{"formula": "PuPt2In7 (body-centred tetragonal, CePt2In7 type, I4/mmm, 20 atoms per cell, single crystal, 300 K, single-crystal X-ray diffraction)", "source": "measured", "cell volume V": "443.7 Å³, or 22.19 Å³ per atom"}
{"formula": "Cs4BiSbCl12 (I41/amd, Z = 4, powder diffraction)", "source": "measured", "cell volume V": "2323 Å³, or 32.26 Å³ per atom"}
{"formula": "YbAsO4 (I41/amd, 24 atoms per cell, 293 K, diffraction)", "source": "measured", "cell volume V": "303.4 Å³, or 12.64 Å³ per atom"}
{"formula": "Pu (ε (bcc), Im-3m, 2 atoms per cell, high-temperature phase, above 483 C)", "source": "measured", "cell volume V": "48 Å³, or 24.00 Å³ per atom"}